compound; symmetry; system; theory; result; lab value
rhombohedral LaBr2; R3m, no. 160; (0001) biaxial strain, ε = +2.4%; r2SCAN+D3(BJ); volume per atom 35 Å³/atom; unstrained LaBr2 (P63/mmc): volume 33.71 Å³/atom (diffraction)
orthorhombic BaBeS2; Ama2, no. 40; -; r2SCAN shifted to the HSE06 gap; "refractive index na at 589 nm 2.26; refractive index for 589 nm light polarised parallel to the b-axis 2.20; nc(589 nm) 2.21"; -
KNa2InCl6; R-3; -; r2SCAN; electron effective mass m* 0.79 m0; -
trigonal Cu2C2N2TeSe; P3m1, no. 156; -; SevenNet-l3i5 (machine-learned potential); volume per atom 21 Å³/atom; -
rhombohedral CdCl2 (0001) deposited on hexagonal BN (0001); -; -; r2SCAN+rVV10 with HSE06 band edges; "valence-band edge of CdCl2 above that of BN -2.07 eV; conduction-band edge of CdCl2 above that of BN -2.73 eV"; -
orthorhombic Ba(OH)2·3H2O; Pnma, no. 62; -; r2SCAN+rVV10; "E above hull 0.0 meV per atom; E_coh 3.93 eV per atom; volumetric mass density 3.02 g/cm3"; -
BeTe; P-3m1; -; PET-MAD-S 1.6+D3(BJ) (machine-learned potential); "Tr(κL)/3 at room temperature 17.39 W/(m K); κL perpendicular to c at room temperature 24.86 W/(m K); c-axis phonon thermal conductivity κph at room temperature 2.445 W/(m K); average lattice thermal conductivity of the isotopically pure crystal at room temperature 18.89 W/(m K)"; -
monoclinic Ca2Mg(BO3)2; C2/m, no. 12; -; r2SCAN shifted to the HSE06 gap; "zero-frequency electronic refractive index 1.71; optical dielectric constant 2.93; optical constant n at 589 nm 1.73; long-wavelength birefringence 0.076; birefringence value (Δn) at λ = 589 nm 0.079; Abbe number 66"; -